Calculated properties

Compound; Symmetry; Case; Functional; Remark; Result; experiment
AuHg; Pm-3m; -; the RPA on formation and cohesion (on r²SCAN's orbitals); -; "formation energy by the RPA 0.06 eV per atom; cohesive energy by the RPA 1.78 eV per atom"; -
cubic MnAl (manganese aluminum); #221; -; GW (G₀W₀@PBE); -; "density of states within about 0.2 eV of the Fermi level 1.186 states/eV per atom; spin polarisation near the Fermi level -42.47 %"; -
trigonal ZrVS2Se2; #164; +2% biaxial strain in the (0001) plane, other dimensions held; rev-vdW-DF2; -; "mean distance to the nearest neighbour 2.550 Å; shortest distance from Zr to its first shell of neighbours 2.558 Å; longest distance from Zr to its first shell of neighbours 2.558 Å"; -
rhombohedral SrTiSb2; #166; -; r²SCAN+rVV10; -; "shear modulus 30.6 GPa; Young's modulus 77.9 GPa; Poisson ratio 0.28; density 5.62 g/cm³; hydrostatic bulk modulus 57.6 GPa; universal anisotropy index 2.3"; -
4H-silicon carbide; #186; Ti in an interstitial position, in the growth that favours it most; r²SCAN with HSE06 band edges; -; formation energy with Fermi level in mid gap 7.36 eV; -
Rb2SCl4; I4/mmm; -; r²SCAN+rVV10; -; "electron mass (in the ab plane) 0.63 m_e; electron mass (along c) 47 m_e"; -
tetragonal SrHg2In2; #139; on the lattice of SrHg2Al2; HSE06; -; lowest optical phonon at the zone centre (negative if imaginary) 47.43 cm⁻¹; -
hexagonal YNiP; #194; -; r2SCAN; without LO-TO splitting; highest zone-center phonon 353 cm⁻¹; -
CsCl-type cobalt aluminide; -; -; rev-vdW-DF2; -; formation energy -0.61 eV per atom; formation enthalpy -26.4 kcal/mol (CsCl type)
tetragonal YRh2Si2; #139; Rh 3d core level, reference: rhodium, in space group 225; r2SCAN; -; "binding energy from the Fermi level 307.62 eV; binding energy shift 0.42 eV; initial state part of the shift 0.06 eV; screening part of the shift 0.37 eV"; -
triclinic CoFe(PO4)2; #1; -; r²SCAN+U; -; bulk modulus 137 GPa; -
YBiSe3; R3m; -; r²SCAN+rVV10 and r²SCAN; signs depend on the cell's orientation; "piezoelectric strain coefficient (d15) 10.5 pC/N; piezoelectric strain coefficient (d22) 9.0 pC/N; piezoelectric strain coefficient (d31) 1.9 pC/N; piezoelectric strain coefficient (d33) 12.5 pC/N"; -
rhombohedral KTlSr2Br6; #146; -; r²SCAN+rVV10; -; "electron mass (in the ab plane) 1.1 m_e; electron mass (along c) 0.78 m_e"; -
Na2In2GeSe6; Cc; on the r2SCAN+rVV10 structure; an optimally tuned hybrid with spin-orbit coupling; -; calculated least direct gap 3.02 eV; optical gap 2.47 eV (at an unstated temperature)
tetragonal KAg2PTe4; #121; -; PET-OMat-S+D3(BJ) (machine-learned potential); doubtful: it relaxed to a cell whose proportions differ from the given one's by over 8%; lowest optical phonon at the zone centre (negative if imaginary) -38.46 cm⁻¹; -
monoclinic K3MnCl6; #14; -; HSE06; -; calculated band gap 1.81 eV; -